formula	symmetry	system	theory	remark	result	experiment
orthorhombic Ba4Au2BiP	Pmmm, No. 47	-	r²SCAN	-	incompressibility 37 GPa	-
trigonal ordered ZnSe0.2S0.8	P3m1, No. 156	-	r2SCAN shifted to the HSE06 gap	-	refractive index perpendicular to the c axis at 589 nm 2.42; refractive index n in the crystallographic c direction at λ = 589 nm 2.44	-
orthorhombic TaAg	Cmme, No. 67	-	MACE-MPA-0 (machine-learned potential)	-	volume per atom 18 A^3/atom	-
monoclinic VMo4Al	C2/m, No. 12	-	r²SCAN	-	real part ε_1 of the complex permittivity for 633 nm light 2.8; Im(ε) at 633 nm 33	-
(010) orthorhombic Ca4Ni4Ge3 surface	Cmcm, No. 63	2 Ca termination above a half layer of Ca, Ge and 2 Ni	r²SCAN	-	surface energy σ 0.9 J/m^2	-
monoclinic Mo2N3	Cm, No. 8	-	r²SCAN	-	C11 526 GPa; C12 158 GPa; C13 127 GPa; C22 538 GPa; C23 111 GPa; C33 480 GPa	-
hexagonal ScCuGe	P-62m, No. 189	-	r²SCAN	-	energy of the highest-frequency phonon mode 37 meV	-
monoclinic SrO4	C2/c, No. 15	-	SevenNet-0 (machine-learned potential)	doubtful: it relaxed to a cell whose proportions differ from the given one's by over 8%	volume per atom 13 A^3/atom	-
(101) tetragonal Ce2BiO6 surface	I4/mmm, No. 139	-	r2SCAN+rVV10	-	surface energy σ 1.1 J/m^2	-
CrB-type ZrNi	-	-	BEEF-vdW	-	a 3.303 angstrom; unit-cell edge length b 10.016 angstrom; c 4.102 angstrom	a = 3.262, b = 9.972, c = 4.103 Å (orthorhombic Cmcm, 300 K, powder XRD, on the paper's own axes)
monoclinic Ca2GaBr	P21/m, No. 11	-	r2SCAN+rVV10	-	reflectance (λ = 450 nm) 38 %; reflectance (λ = 550 nm) 41 %; reflectance (λ = 633 nm) 42 %; reflectance (λ = 650 nm) 42 %	-
orthorhombic Sr3Al2As4	Pnnm, No. 58	-	r2SCAN+rVV10	-	c-axis hole effective mass 0.20 m0; hole mass along the b-axis 0.85 m0; a-axis hole effective mass 6.9 m0	-
trigonal ZnHgSSe	P3m1, No. 156	-	HSE06	-	volume per atom 25 A^3/atom	-
monoclinic ScGa2AlO6	C2/c, No. 15	-	r²SCAN	-	DOS effective mass m_d* of the conduction band 0.40 m0; effective density of states in the conduction band at 300 K 6.3e+18 cm^-3; ΔE to next CB 0.97 eV; m_h* 2.3 m0; hole density-of-states effective mass 3.1 m0; effective density of states at the valence band edge at 300 K 1.4e+20 cm^-3	-
amorphous Hf56Ba44 oxide	-	-	r2SCAN+rVV10	a learned potential made the glass	mass density (ρ) 7.246 g/cm^3; Young's modulus 75.972 GPa; mean number of nearest neighbours around a cation 6.302; average bond length d_avg 2.411 angstrom; formation energy E_f -3.532 eV atom⁻¹	-
cubic Rb2NbCl6	Fm-3m, No. 225	neutral Nb vacancy defect (v_Nb), supercell of 36 atoms	r2SCAN+SOC	-	DOS near E_F (about ±0.4 eV) 0.530 states/eV per atom	-
(001) tetragonal Ag2MgSiTe4 surface	I-4, No. 82	-	r2SCAN+rVV10	may be polar	surface energy σ 0.5 J/m^2	-
orthorhombic Ba6Ag5Sn	Immm, No. 71	-	r²SCAN	-	D(E_F) with spin-orbit interaction 0.78 per eV per atom	-
tetragonal MoMnFeAl	P4mm, No. 99	(100)-plane biaxial strain: +3.6%	PBEsol	-	softest optical mode frequency at q = 0 (negative if unstable) 79.86 cm-1	-
double perovskite Ba2ScNbO6	Fm-3m	(110) surface	r²SCAN	-	surface energy σ 1.3 J/m^2	-
trigonal TiNbSnS6	P-31c, No. 163	-	HSE06+D3(BJ)	doubtful: it includes the strain energy of another functional's geometry	enthalpy of formation -1.0 eV atom⁻¹	-
orthorhombic SO2	Pmc21, No. 26	-	HSE06+BSE	-	electron–hole binding energy of the lowest direct excitonic state 2.014 eV; spectral position of the lowest-energy bright exciton 4.390 eV; BSE refractive index at 589 nm 1.886	SO2 (Aea2): refractive index 1.48 (film, at 670 nm, 85 K, two-angle laser interferometry)
tetragonal CuAl3P2Se2	P-4m2, No. 115	Mg substitutional on Al (Mg_Al), crystallographic site 2f, (x, y, z) = (0.5, 0.5, 0.26)	HSE06	-	(0/−) level relative to the valence band maximum 0.18 eV; (0/−) level's depth below the conduction band minimum 1.73 eV	-
C4H12Cu3Mo2N2O10	P-1	-	r2SCAN+U+rVV10 and HSE06	-	high-frequency dielectric constant 3.48; ionic contribution to the dielectric constant 2.97; n 1.87; birefringence Δn 0.084; reflectance in the transparent region below the gap 0.091; optical polarizability 31.6 Å³ per formula unit	-